Simulation summary

DFT (r2SCAN) predicts that RhGe2 [C2/m] has a density of states at the Fermi level of 0.27 per eV per atom. DFT (r2SCAN) gives MnPd<sub>7</sub>As<sub>2</sub> [I4/mmm, #139] an ε<sub>2</sub>^inter(3 eV) of 12 and an ε<sub>2</sub>^inter(5 eV) of 5.7. r²SCAN+rVV10 gives MgCdIn<sub>2</sub>Cl<sub>6</sub> [P4mm, #99] a DOS effective mass m<sub>d</sub>* of the conduction band of 0.38 mₑ, a conduction band effective density of states N<sub>c</sub> at room temperature of 5.9e+18 cm⁻³, an energy of the next conduction band above the lowest one of 1.77 eV, a hole eff. mass of 1.4 mₑ, a valence band DOS mass of 2.6 mₑ and a N<sub>v</sub> at room temperature of 1.1e+20 cm⁻³. DFT (r2SCAN) gives Co<sub>6</sub>NiGe<sub>2</sub>Si<sub>2</sub> [P3m1, #156] a ΔE<sub>f</sub> of -0.17 eV/atom. HSE06+SOC predicts that Ge4SeS3 [Pm] has a σ/τ (undoped, 600 K) of 0.00033 ×10¹⁸ per Ω m s and a σ/τ (undoped, 900 K) of 0.019 ×10¹⁸ per Ω m s. DFT (r2SCAN) gives CaGeF6 [R-3] (at 300 K) an a-axis phonon thermal conductivity κ<sub>ph</sub> of 1.5 W/mK, a lattice thermal conductivity along the b axis of 1.5 W/mK and a lattice thermal conductivity along [001] of 2.0 W/mK. r²SCAN+rVV10 with HSE06 band edges gives a tin-for-indium substitution in InBr<sub>3</sub> [R-3, #148] a zero-phonon line (ZPL) for hole capture at q = 0 of 2.14 eV, a lattice reorganization energy λ (h⁺ capture, initial q = 0) of 0.70 eV, a ⟨ħω⟩ (h⁺ capture, initial q = 0) of 17 meV, a S (Huang–Rhys, lower bound) for h⁺ capture at q = 0 of 40.8, a classical hole capture barrier from the configuration coordinate diagram (initial charge 0) of 0.74 eV and a vertical emission energy for radiative hole capture by the 0 state of 1.44 eV. r²SCAN+rVV10 with HSE06 band edges gives monolayer HfSe<sub>2</sub> stacked on monolayer PtTeSe (remark: this method failed a lab check: barrier for holes) an E<sub>v</sub>(PtTeSe) - E<sub>v</sub>(HfSe<sub>2</sub>) of 0.222 eV. SG4 gives AuZnIn [F-43m, #216] a wavenumber of the lowest-lying optical phonon at the Brillouin zone centre (negative if imaginary) of 121.8 cm⁻¹. MS-PBEl predicts that Mn5Si3-type Zr<sub>5</sub>Si<sub>3</sub> has a D(E) averaged from about 0.4 eV below to about 0.4 eV above E<sub>F</sub> of 0.497 states/eV per atom. optB88-vdW predicts that HoVO<sub>4</sub> [I4<sub>1</sub>/amd, #141] has a C<sub>33</sub> of 311 GPa, a C<sub>44</sub> of 47.1 GPa and a C<sub>66</sub> of 18.4 GPa. Experiment gives HoVO4 (I41/amd) a C33 of 310.5 GPa, a C44 of 48.5 GPa and a C66 of 16.1 GPa. MACE-MPA-0 (machine-learned potential) predicts that Mg<sub>2</sub>CdZnSe<sub>4</sub> [R3m, #160] has a wavenumber of the lowest-lying optical phonon at the Brillouin zone centre (negative if imaginary) of 36.13 cm⁻¹.